orthorhombic TlPbI3 (thallium lead iodide) in Cmcm by a symmetry test for piezoelectricity -> abs(d33) 0.0 pC/N, max. k_t² 0.0 %, maximum longitudinal piezoelectric coefficient d33 0.0 pC/N, piezoelectric coefficient e33 along the direction of its maximum 0.00 C/m2, largest thin-film transverse piezoelectric coefficient e31,f 0.00 C/m2, maximum longitudinal piezoelectric voltage coefficient 0 mV m/N
kyanite-type Al2GeO5 in P-1 by r²SCAN -> me* 0.44 m_e
orthorhombic ordered PbZr0.5Ti0.5O3 in Pmm2, N substitutional on O (next to 2 Zr), 16.7% N substitution by GGA-PBE -> total spin moment per cell 0.966 μ_B
3C-GaP by GGA-PBEsol -> volume 20.1 Å³ per atom; vs measured: volume 20.24 Å³/atom (diffraction)
monoclinic CaLi2O4Si in Cm by r²SCAN, of the electrons alone, at long wavelengths -> real part of the refractive index 1.685, birefringence δ 0.006
monoclinic Cl13Cs2P3Zn10 in Cm, temperature: 300 by Boltzmann equation in PET-MAD, on a structure that the potential relaxed and DFT didn't -> average fractional linewidth Γ/ω at T = 300 K from the phonon BTE with an ML potential 10.4 %
In2TiBr6 in P4/mnc by r²SCAN+rVV10 (remark: the crystal is unstable) -> energy change ΔE on giving off solid Br 1.04 eV/atom
tetragonal OsO2 (osmium oxide) in P4_2/mnm by GGA-PBEsol -> ρ(300 K) 30.7 uOhm cm; vs measured: resistivity 60 μΩ cm (300 K)
wurtzite InP in P6_3mc by PET-OMAD-S (machine-learned potential) -> Voigt–Reuss–Hill shear modulus 29.91 GPa, E_Hill 77.56 GPa, C11 106.1 GPa, C12 48.19 GPa, C13 36.11 GPa, C33 119.3 GPa; vs measured: InP (F-43m): shear modulus 33 GPa, Young's modulus 95 GPa (polycrystal)
NpSbO6 in R-3 by GGA-PBEsol -> net magnetization 0.00 Bohr magnetons per atom
tetragonal Ta5Ge3 (tantalum germanide) in I4/mcm, (001) in-plane biaxial strain of +0.75% by PET-OMat-S (machine-learned potential) -> E(ε) − E(0) 2.174 meV/atom, average in-plane normal stress (+ tensile, − compressive) 2.711 GPa
TiSb2 in I4/mcm by r²SCAN -> ΔEf -0.42 eV/atom
hexagonal ClHOSr in P6_3mc by the Bethe-Salpeter equation (on r²SCAN's bands, from G0W0's gap) -> computed lowest dipole-allowed excitonic transition energy (using the G_0W_0 gap) 7.22 eV
trigonal ordered Ga0.5Al0.5N in P3m1, temperature: 300 by Boltzmann equation in PET-MAD (on a structure that the potential relaxed and DFT didn't) -> Λ at κ_cum/κL = 0.5 (MLP-based phonon BTE, 300 K) 160.4 nm
tetragonal CN3Nb4 in P4/mmm by GGA-PBEsol -> volume 10.6 Å³ per atom
AlNTi2 MAX phase, (0001) in-plane biaxial strain of -1% by BLYP -> computed E_gap 0.00 eV; vs measured: unstrained AlNTi2 (MAX phase, P63/mmc): band gap 0 eV (a metal, no gap)
Zr4Ru4Ir3As6 in I4/mmm by GGA-PBE -> mass density 10.75 g/cm³, energy of cohesion 6.02 eV/atom, DOS(EF) 0.44 per eV per atom
monoclinic SnI2·3H2O in C2 by rev-vdW-DF2 -> net magnetization 0.00 Bohr magnetons per atom
triclinic ZnFe7O8 (zinc iron oxide) in P-1 by r²SCAN+U -> maximum local magnetic moment 3.42 μ_B, spontaneous magnetization 0.29 T, energy gain of the FM state over the most stable alternative spin configuration -19 meV per magnetic atom
tetragonal UNiAs2 (uranium nickel arsenide) in P4/nmm by r²SCAN -> maximum local magnetic moment 2.18 μ_B, spontaneous magnetization 0.00 T, magnitude of the spin polarization at the Fermi level 0.0 %, energy gain of the FM state over the most stable alternative spin configuration -13 meV per magnetic atom
rhombohedral TlIrO3 (thallium iridium oxide) in R-3 by vdW-DF3-opt2 -> net magnetization 0.00 Bohr magnetons per atom
w-AlN by LDA -> hole effective mass mh* harmonically averaged over directions 0.667 m_e
tetragonal intermetallic Li2GdAu4 in I4/mmm by GGA-PBEsol -> net magnetization 1.03 Bohr magnetons per atom
trigonal CaZn2Sb2 (calcium zinc antimonide) in P-3m1, (0001) in-plane biaxial strain of -1% by GGA-PBEsol -> volume 24.4 Å³ per atom; vs measured: unstrained CaZn2Sb2 (P-3m1): volume 25.50 Å³/atom (diffraction)